| compound | space group | system | theory | calculated electronic band gap [eV] | experiment |
|---|---|---|---|---|---|
| RbSrCoH6 | F-43m | - | HSE06 hybrid DFT | 4.32 | - |
| tetragonal Co-In compound Co8In | I4/mmm, no. 139 | - | r2SCAN meta-GGA | 0.00 | - |
| trigonal ordered In0.25Ga0.75N | P3m1, no. 156 | - | r2SCAN meta-GGA | 1.07 | In0.25Ga0.75N (alloy, P63mc): band gap 2.55 eV (film, 105 nm, 295 K, optical transmission) |
| rhombohedral Cu1 I1 Te1 Zn1 | R3m, no. 160 | - | HSE06 hybrid DFT | 2.46 | - |
| monoclinic barium palladium antimonide (BaPd5Sb4) | C2/m, no. 12 | - | r2SCAN meta-GGA | 0.00 | - |
| monoclinic Ag2 Se4 Si1 Zn1 | Pc, no. 7 | - | HSE06 hybrid DFT | 2.07 | - |
| Sc3Rh2Ga3Ge | P-62m | - | r2SCAN meta-GGA | 0.00 | - |
| cubic barium oxide (BaO) | F-43m, no. 216 | - | DD-r²SCANH | 4.54 | BaO (Fm-3m): band gap 4.2 eV (single crystal) |
| tetragonal Ca-Mn-Al compound CaMnAl6 | P4/mmm, no. 123 | - | HSE06 hybrid DFT | 0.00 | - |
| Cu2BeSiTe4 | I-42m | - | HSE06+D3 | 0.91 | - |
| hexagonal zirconium oxide (ZrO) | P6_3/mcm, no. 193 | spin-restricted | r2SCAN meta-GGA | 0.00 | - |
| tetragonal Mg-Cu-Ga compound MgCu2Ga | P4/mmm, no. 123 | [100]–[001] shear strain: +2.4% | HSE06 hybrid DFT | 0.00 | - |